At the DFT-r2SCAN level, AgAl8 in I4/mmm shows a spectral reflectance R(λ) at 450 nm of 86 %, a spectral reflectance R(λ) at 550 nm of 84 %, a spectral reflectance R(λ) at 633 nm of 83 % and a spectral reflectance R(λ) at 650 nm of 83 %.
At the DFT-r2SCAN level, the (100) face of Zr₄PtSi₄ in No. 14 shows a work function of 4.4 eV.
According to DFT-r2SCAN, the (101) face of Zr₂PdSb₃ in No. 115 (Sb-terminated, with Sb and Zr beneath) has a work function of 4.7 eV.
At the r2SCAN+rVV10 level, a dilute As solute in rhombohedral Sb in R-3m (remark: it replaces Sb) shows an impurity solution energy relative to its pure element of 0.10 eV, a solution energy at the solubility limit of 0.13 eV and a ΔV on adding the solute of -9.3 Å³ per solute atom.
At the DFT-r2SCAN level, the (010) face of TiO(SO₄)·H₂O in No. 19 (O-terminated, with Ti, O, O, O, OSH₂, O, O, OSH₂, O, O, O, Ti, O, O, Ti, O, O, O and OSH₂ beneath) shows a γ_surf of 0.5 J m-2.
According to DFT-r2SCAN, Ag₇Au₂ in No. 189 has a ρλ along the worst axis of 11.5 ×10⁻¹⁶ Ω m².
According to DFT-r2SCAN, SrAlGeH in No. 156 has an energy separation ΔE to the next valence band of 0.03 eV.
According to r2SCAN+rVV10 with HSE06 band edges, a phosphorus dopant on a silicon site (P_Si) in olivine-type Ca₂SiSe₄ (at the chemical potential limit most favorable to the defect) has a formation energy with the Fermi level at midgap of 1.28 eV.
According to PBE0, Cl on O's site next to N on O's site in monoclinic ZrO2 in P21/c (remark: Cl_O–N_O(+6) may not be converged) has an Eb (Cl_O⁺ + N_O⁵⁺ → (Cl_O–N_O)⁶⁺, > 0 is attractive) of 0.04 eV.
At the GW (G₀W₀@r2SCAN) level, CuGaTeSe in No. 9 shows a Z factor at the valence band edge of 0.72 and a Z factor at the conduction band edge of 0.77.
At the DFT-HSE06 level, the (011̄2) face of La₄Ti₃O₁₂ in No. 148 (TiO-terminated, with O beneath, from the bulk band edges) shows a surface electron affinity of 1.8 eV.
At the r2SCAN+U level, CsKPuBr₆ in No. 9 shows a mean Bader charge on cesium atoms of 0.87 e, a mean Bader charge on potassium atoms of 0.89 e, a mean Bader charge on plutonium atoms of 2.10 e and a mean Bader charge on bromine atoms of -0.64 e.
According to r2SCAN+rVV10, CaUAs2 in R-3m has a ratio of bulk modulus to shear modulus of 1.56, a compressional wave velocity of 4.24 km/s, a transverse elastic wave velocity vt of 2.50 km/s, a mean acoustic wave velocity of 2.77 km/s, a Debye temperature of 278 K and a theoretical minimum κL of 0.59 W/m-K.
At the r2SCAN shifted to the HSE06 gap level, Rb2Tl3NpO6 in C2/m shows a RI (long-wavelength limit) of 2.13, an electronic dielectric constant of 4.52, a real part of the complex refractive index at 589 nm of 2.22, a Δn(λ → ∞) of 0.086, a birefringence at 589 nm of 0.093 and an optical absorption edge at 1 μm⁻¹ (direct transitions only) of 3.18 eV.
At the HISS level, potassium gallium hydride (KGaH₄) in No. 216 shows a calculated energy gap of 6.3 eV.
According to DFT-r2SCAN, Nb6WPd in I4/mmm has an elastic shear modulus of 62.9 GPa, a Young's modulus of 171 GPa, a Poisson's ratio (μ) of 0.36, a density of 10.1 g cm⁻³, a B of 198 GPa and a Ranganathan–Ostoja-Starzewski anisotropy index of 0.04.
At the r2SCAN+rVV10 level, BaIn₂Te₄ in No. 87 shows a centroid of the occupied Te 5s PDOS (E_VBM = 0) of -10.21 eV, a Te 5p orbital occupancy per atom of 4.6 and a centroid of the occupied Te 5p PDOS (E_VBM = 0) of -1.64 eV.
According to DFT-HSE06, MnMoSe4 in P-6m2 has a calculated energy gap of 0.6 eV.
At the DFT-r2SCAN level, BaPb2V6O18 in C2 (+1.5% shear strain between [001] and [010]) shows a lowest optical phonon frequency at Γ (imaginary shown as negative) of 31.64 1/cm.
According to DFT-r2SCAN, SrPtAl2 in Cmcm has an elastic tensor component C11 of 158 GPa, an elastic tensor component C12 of 28.5 GPa, an elastic tensor component C13 of 56.6 GPa, an elastic tensor component C22 of 85.3 GPa, an elastic tensor component C23 of 36.0 GPa and an elastic tensor component C33 of 126 GPa.
At the r2SCAN+rVV10 level, K2NaNpCl6 in P21/c shows a cell volume per atom of 28 A^3/atom.
At the DFT-r2SCAN level, FePd₆Cu₂ in No. 69 shows a K0 of 178 GPa.
According to r2SCAN with HSE06 band edges, Rh₂Si on a BP(001) substrate (remark: this method failed a lab check: a barrier's change between two contacts on one III–V crystal; this method failed a lab check: a barrier's change between two nitrides or other such compounds on Si or Ge) has an electron Schottky barrier of 1.31 eV and a hole Schottky barrier of 0.64 eV.
At the DFT-r2SCAN level, BaBi₃O₄SeI in No. 129 shows a total magnetic moment per atom of 0.0 Bohr magnetons per atom.
At the r2SCAN+D4 level, beryllium telluride (BeTe) in No. 136 (uniaxial strain ε = -1% along [110]) shows a lowest optical phonon frequency at Γ (imaginary shown as negative) of 19.52 1/cm, a mean clamped-ion dielectric constant of 6.562 and an orientationally averaged refractive index in the long-wavelength limit of 2.562. In experiments on unstrained BeTe (F-43m), the refractive index is 2.65 (at 589 nm). In experiments on unstrained BeTe (zinc blende, F-43m), the electronic permittivity is 7 (298 K, infrared reflection).
At the r2SCAN0 level, Ca3Ga3TaSi2O14 in P321 shows a lattice parameter along the a axis of 8.069 Å and a unit-cell parameter c of 4.956 Å. Experimentally, it has a = 8.107, c = 4.982 Å (single crystal, single-crystal X-ray diffraction).
According to r2SCAN+rVV10 with HSE06 band edges, cubic LuIr₂(111) deposited on orthorhombic RuAs₂(010) (remark: this method failed a lab check: a barrier's change between two metals on one substrate) has an electron Schottky barrier of 0.07 eV and a hole Schottky barrier of 0.93 eV.
At the DFT-r2SCAN level, Al4(PO4)3(OH)3 in C2/c shows a mh* at 14° from [101] of 5.1 mₑ, a hole eff. mass (b direction) of 5.2 mₑ and a mh at 24° to [001] of 14 mₑ.
At the DFT-r2SCAN level, HfPdAl₂ in No. 63 shows a mean Bader charge on hafnium atoms of 1.42 e, a mean Bader charge on palladium atoms of -3.18 e and a mean Bader charge on aluminum atoms of 0.88 e.
At the DFT-r2SCAN level, CaAuIn2 in Cmcm shows a real part of the relative permittivity at 633 nm of -2.0 and an ε″(633 nm) of 22.
At the DFT-PBEsol level, W₄Pt₄AgAu₃ in No. 107 shows an E_f of -0.1 eV atom⁻¹.
At the PET-OMAD-S (machine-learned potential) level, PdNiGe in P4/nmm (-1.5% biaxial strain in the (110) plane) shows a lowest optical phonon frequency at Γ (imaginary shown as negative) of 85.25 1/cm.